First-principles data

wurtzite InN in P6₃mc by revTPSS => modulus of elasticity in shear (isotropic) 48.3 GPa, isotropic Young's modulus 129 GPa, aggregate Poisson's ratio 0.336, C11 202 GPa, C12 105 GPa, C13 89.6 GPa [experiment: C12 104 GPa (wurtzite, 300 K); InN (P63mc): C11 225 GPa (film, grazing-incidence inelastic x-ray scattering), C13 108 GPa (film, grazing-incidence inelastic x-ray scattering)]
ZrPd₃/ZnS(001) Schottky contact by r2SCAN => interface energy E_int 0.92 J/m^2
trirutile-type MgTa₂O₆, (110)-oriented surface by r2SCAN => E_vac − E_CBM (semilocal DFT) 4.46 eV, surface ionisation potential from a semi-local functional 7.86 eV
CaS₃O₁₀ in P2₁/c, substitutional carbon on the oxygen site, site multiplicity 4, Wyckoff letter e, coordinates 0.18 0.65 0.35 by r2SCAN with HSE06 band edges (remark: further charges may be stable) => number of unpaired electrons (q = +2) 0.00, number of unpaired electrons (q = +1) 1, number of unpaired electrons (q = 0) 0.00
Ba₄O₃F₂ in C2/m by r2SCAN => hydrostatic bulk modulus 51.9 GPa
CsH3P2O6 in P-1 by r2SCAN => vib. free energy (50 K) 131 meV/atom, vib. free energy (100 K) 128 meV/atom, vib. free energy (200 K) 117 meV/atom, vib. free energy (298 K) 101 meV/atom, vib. free energy (600 K) 25 meV/atom, vib. free energy (1000 K) -121 meV/atom
Ca₂Fe₃Sb(PO₄)₆ in R3 by r2SCAN+U shifted to the HSE06 gap => optical absorption edge at 1 μm⁻¹ (direct transitions only) 4.10 eV, calculated excess of the optical onset over the energy gap 0.17 eV, optical absorption edge at 10 μm⁻¹ (direct transitions only) 4.41 eV, α_direct at λ = 589 nm 0.00 per μm, theoretical maximum power conversion efficiency of a 0.5 μm thick solar cell from direct absorption 0.0 %
GaAl₂N₃ in Cm, gap: G0W0 by G₀W₀@r2SCAN => calculated lowest direct QP bandgap (G0W0, before subtracting the exciton binding energy) 5.27 eV
TeS in P1 by GW (G₀W₀@r2SCAN) => calculated band gap 1.50 eV
YCu2Sb2O4S2 in I4/mmm by r2SCAN+rVV10 => average Bader volume of Y 11.7 Å3, average Bader volume of Cu 11.6 Å3, average Bader volume of Sb 17.5 Å3, average Bader volume of O 12.7 Å3, average Bader volume of S 21.7 Å3
Sr₃Ag₇In₂ in R3̄m by r2SCAN => Sr-4d N(EF) per eV per Sr atom 0.80, Ag-4d N(EF) per eV per Ag atom 0.062, In-5s N(EF) per eV per In atom 0.11, In-5p N(EF) per eV per In atom 0.48
TaCu3Po4 in P-43m, (311) surface by r2SCAN+rVV10 (remark: perhaps lowered by a distortion) => surface formation energy 0.59 J/m^2
Cu₄SnTe₄ in P1 by r2SCAN+rVV10 => V/N 25.2 A^3/atom
V₆Mo₅Co in Immm by r2SCAN => EFG Vzz (Co) 0.55 ×10²¹ V/m², cobalt electric field gradient (EFG) asymmetry parameter 0.10, magnitude of e²qQ/h at the Co site 5.55 MHz, highest-frequency Co NQR line 1.19 MHz
HfSi2 on 6H-SiC(000-1) by r2SCAN with HSE06 band edges (remark: this method failed its lab check) => electron barrier height 1.51 eV, hole barrier height 1.40 eV
W₃Ru₃AgAl in Pmm2 by PET-MAD-S 1.6 (machine-learned potential) (remark: without LO-TO splitting) => ω_max(Γ) 360 1/cm